Calculated properties

## Ba2Ta6O15(TeO3)2 (space group C2/m)
r2SCAN results
remark: has imaginary modes
minimum phonon frequency (negative if imaginary): -43 cm^-1
max. phonon frequency: 991 cm^-1
highest longitudinal-optic mode frequency at the Brillouin zone centre: 989 cm^-1

## Zr2TiO6 (space group #136)
r2SCAN results
shear elastic modulus: 104 GPa
Young's modulus E: 270 GPa
Poisson coefficient: 0.29
crystal density: 5.01 g/cm^3
modulus of hydrostatic compression: 216 GPa
universal anisotropy factor AU: 1.6

## 33R-SiC (space group R3m), -1% biaxial strain in the (11-20) plane
PBEsol results
remark: without LO-TO splitting
highest-frequency Γ mode without LO–TO splitting: 964 cm^-1
measured: unstrained SiC (3-layer polytype, F-43m): highest zone-centre phonon 795 cm⁻¹ (Raman)

## Ba2EuSb2 (space group P-3m1)
r2SCAN results
cell volume per atom: 42 Å3/atom

## tetragonal tungsten bronze Ba3ZrNb4O15
r2SCAN results
electric field gradient Vzz at Zr: -11.8 ×10²¹ V/m²
EFG asymmetry (Zr): 0.66
modulus of the zirconium nuclear quadrupole coupling e²Qq/h: 50.4 MHz
highest NQR transition frequency for Zr: 14.1 MHz
electric field gradient Vzz at Nb: -9.29 ×10²¹ V/m²
EFG asymmetry (Nb): 0.04

## SrPbMo2O8 (space group I-4)
revTPSS results
remark: doubtful: it includes the strain energy of another functional's geometry
ΔHf: -2.1 eV/atom

## NbMo2BC (space group #63)
r2SCAN results
ΔHf: -0.4 eV/atom

## GdBi16InAs6Te18 (space group #1)
r2SCAN+rVV10 results
cell volume per atom: 33 Å3/atom

## Li6AsBi (space group #187)
PBEsol results
Hill-averaged shear modulus GH: 24.42 GPa
E_VRH: 57.83 GPa
elastic tensor component C11: 74.04 GPa
elastic tensor component C12: 19.58 GPa
elastic tensor component C13: 1.86 GPa

## cubic Sc2O3 (space group Ia-3), Mg on Sc's site next to a vacancy of O
r2SCAN results
remark: at or just beyond a band edge in HSE06
(-/2-) thermodynamic transition level above the valence band edge: 4.81 eV

## Ti2MnRh (space group #123)
r2SCAN results
DOS(EF): 0.19 per eV per atom

## Ba2InO3F (space group #129), K(Ba), site 2c at 0.25 0.25 0.38
r2SCAN with HSE06 band edges results
remark: further charges may be stable
zero-phonon line (ZPL) for electron capture at q = 0: 3.18 eV
relaxation energy for electron capture in charge state 0: 0.91 eV
mean phonon energy of the q → q − 1 electron-capture transition with q = 0: 43 meV
lower bound on the Huang–Rhys factor S for electron capture in charge state 0: 21.2
classical activation energy for non-radiative electron capture by a centre of charge 0: 1.40 eV
peak photon energy emitted if electron capture by the 0 charge state is radiative: 2.26 eV

## ScRu2Al (space group #123)
r2SCAN results
CIELAB lightness: 64
a* value: 17
b* coordinate in CIELAB colour space: -6
CIELAB chroma: 18

## PdSn2 (space group #58)
PET-MAD-S 1.6 (machine-learned potential) results
remark: without LO-TO splitting
highest-frequency Γ mode without LO–TO splitting: 190 cm^-1

## Mg4VPt5 (space group P4/mmm)
r2SCAN with spin–orbit coupling results
V orbital moment for magnetization along the b axis: 0.052 μB

## SrLa4Al4TiO15 (space group Cmmm), holes
HSE06 with spin–orbit coupling results
absolute Seebeck coefficient S(T = 300 K) at doping level N = 1e+18 cm⁻³: 696 μV/K
absolute Seebeck coefficient S(T = 300 K) at doping level N = 1e+19 cm⁻³: 498 μV/K
absolute Seebeck coefficient S(T = 300 K) at doping level N = 1e+20 cm⁻³: 305 μV/K
absolute Seebeck coefficient S(T = 300 K) at doping level N = 1e+21 cm⁻³: 129 μV/K

## Nd3CoGaS7 (space group #173)
r2SCAN results
mean atoms-in-molecules (AIM) charge on Nd: 1.99 e
mean atoms-in-molecules (AIM) charge on Co: 0.95 e
mean atoms-in-molecules (AIM) charge on Ga: 1.32 e
mean atoms-in-molecules (AIM) charge on S: -1.18 e

## YPdAl6 (space group #123)
r2SCAN results
N_4d(EF) of Y in states/(eV·Y atom): 0.34
N_4d(EF) of Pd in states/(eV·Pd atom): 0.041
N_3p(EF) of Al in states/(eV·Al atom): 0.16

## Ni12AlAs3 (space group #123)
r2SCAN results
electric field gradient Vzz at Al: -0.08 ×10²¹ V/m²
EFG asymmetry (Al): 0.00
modulus of the aluminum nuclear quadrupole coupling e²Qq/h: 0.291 MHz
highest NQR transition frequency for Al: 0.087 MHz

## willemite-II trisilicon tetranitride, compare: structure
LDA against the same structure relaxed again results
ΔE (LDA) relative to the lower-lying structure reported for this attempt: 79 meV per atom

## CaAgIn (space group #44)
r2SCAN results
Im ε_inter at ħω = 0.5 eV: 28
Im ε_inter at ħω = 0.75 eV: 22
Im ε_inter at ħω = 1 eV: 20
Im ε_inter at ħω = 1.25 eV: 37
Im ε_inter at ħω = 1.5 eV: 30
Im ε_inter at ħω = 2 eV: 18

## film of tetragonal BaTiO3(110) on YScO3(001)
r2SCAN+rVV10 results
W_sep: 2.72 J m-2
shortest film–substrate distance: 2.05 angstrom
interface dipole potential step ΔV: -0.246 eV

## film of Li2O(111) on rhombohedral Ga2O3(01-12), coincidence cell 2
r2SCAN+rVV10 results
W_sep: 1.38 J m-2
shortest film–substrate distance: 1.92 angstrom
interface dipole potential step ΔV: -2.05 eV

## YMgTe2 (space group Amm2)
r2SCAN+rVV10 results
ΔHf: -1.3 eV/atom

## Ba2CeFe2O6 (space group #166)
HSE06 results
calculated Eg (direct): 2.48 eV

## FeB-type HfSi (space group Pnma), holes
HSE06 with spin–orbit coupling results
peak thermoelectric power factor per relaxation time at 300 K: 1.9 ×10¹⁰ W/(m K² s)
peak thermoelectric power factor per relaxation time at 600 K: 3.7 ×10¹⁰ W/(m K² s)
peak thermoelectric power factor per relaxation time at 900 K: 2.9 ×10¹⁰ W/(m K² s)

## SrAs2O6 (space group #162), W(As)
r2SCAN with HSE06 band edges results
remark: further charges may be stable
300 K emission peak width (FWHM) for capture of a VBM hole by the 0 charge state: 0.69 eV

## Cu3Au(111) on Mo2N(100) (anti-anatase structure)
r2SCAN+rVV10 results
W_sep: 2.99 J m-2
metal–substrate work of adhesion Wa (not exceeding 2σ_metal): 2.99 J m-2
interface spacing: 2.38 angstrom

## A15 Cr3Pt, +1.5% biaxial strain in the (111) plane
r2SCAN-L results
average DOS within approximately ±0.2 eV of the Fermi level: 1.530 states/eV per atom
strain energy per atom: 3.699 meV per atom
average in-plane stress (tensile positive): 3.312 GPa

## Ti4MoGa3 (space group #139)
r2SCAN results
bare conduction-electron plasma energy Ep: 2.37 eV
smallest principal Drude plasma energy ħω_p: 2.22 eV
energy of the lowest plasmon mode: 17.46 eV
solar absorptance of an opaque sample: 45 %
visible light transmission (VLT) through a 10 nm film: 18 %
hyperbolic window width: 0.00 eV

## layered alpha-lithium aluminium oxide
GW (G0W0@r2SCAN) results
calculated band gap: 10.1 eV

## YGaTeO6 (space group #163)
r2SCAN results
cell volume per atom: 12 Å3/atom